Calculated properties

optPBE-vdW predicts that C6H3F5O3Se (P-1) (at 0.5 GPa) has a calculated band gap of 3.35 eV. HSE gives NaTl2VBr6 (R-3) a calculated band gap of 2.36 eV. r²SCAN predicts that Sr2PdPt3Ga4 (P-4m2) has a calculated band gap of 0.00 eV. r²SCAN gives Sc14ZrAl (Amm2) a calculated band gap of 0.00 eV. r2SCAN0 gives SrZn2O3 (Cmc2_1) a calculated band gap of 4.35 eV. r²SCAN gives Y2MnGe3 (Pmm2) a calculated band gap of 0.00 eV. GGA-PBEsol gives CoGe2 (Fm-3m) a calculated band gap of 0.00 eV. In the lab, CoGe2 (phase not stated) shows a band gap of 0 eV (metallic, no gap). vdW-DF2 gives C20H14N2 (P-1) (at 1 GPa) a calculated band gap of 1.99 eV. HSE predicts that CaV2O6 (C2/m) has a calculated band gap of 4.50 eV. HSE gives monoclinic bismuth sesquioxide a calculated band gap of 3.37 eV. In the lab, Bi2O3 (P21/c) shows a band gap of 2.85 eV (α, monoclinic). HSE predicts that Sc2TiGeN (P4/mmm) (in the Sc2TiSnN lattice) has a calculated band gap of 0.00 eV. HISS predicts that MgPb3Sn2Te6 (C2/m) (at 8 GPa) has a calculated band gap of 0.58 eV. PBE0 predicts that InGaAl2P2SbAs (Cm) (-1% biaxial strain in the (010) plane) has a calculated band gap of 1.36 eV. HSE gives RbCrGe2Cl8 (P-3) a calculated band gap of 3.13 eV. HSE gives PtAuCl4 (P-1) a calculated band gap of 1.43 eV. HSE predicts that La4NiSi3 (Pmm2) has a calculated band gap of 0.00 eV. HSE gives La3Au3Bi4 (I-43d) a calculated band gap of 0.75 eV. N12 gives In2B3N4As (Imm2) (+4.5% biaxial strain in the (001) plane) a calculated band gap of 0.00 eV. HSE predicts that Au2CuAgIn4Te8 (Amm2) has a calculated band gap of 0.36 eV. HSE gives SnGeSi2O8 (Cmmm) a calculated band gap of 4.60 eV. HSE gives Be2Hg2STe3 (Pmm2) a calculated band gap of 0.96 eV. HSE predicts that Li2BeSiS4 (I-42m) has a calculated band gap of 3.67 eV. HSE predicts that Cu(OH)Cl (P2_1/c) has a calculated band gap of 3.31 eV. When it is measured, the band gap is 2.4 eV (monoclinic Phase-I, powder, UV/Vis absorption). HSE gives Sr4AsPCl2 (P2/m) a calculated band gap of 2.02 eV. PBEsol+SOC gives LuGaSe2 (Pm) (remark: doubtful: the gap is so narrow that the bands may be crossed or inverted) a calculated band gap of 0.10 eV. HSE predicts that CsAcF4 (P4/mmm) has a calculated band gap of 8.05 eV. HSE predicts that Ga4HfSn2GeO14 (P1) has a calculated band gap of 4.15 eV. HSE gives NbClF8 (Pcca) a calculated band gap of 5.55 eV. r²SCAN predicts that Li2B2Se5 (C2/c) has a calculated band gap of 1.96 eV. LDA gives TiMo (Pmmm) (1 + 1 superlattice) a calculated band gap of 0.00 eV. r2SCAN+rVV10 gives RbYTe2 (P63/mmc) a calculated band gap of 1.65 eV. r²SCAN predicts that Au3AgSn3(10-11) (R-3) (slab thickness = 12.9 Å) has a calculated band gap of 0.00 eV.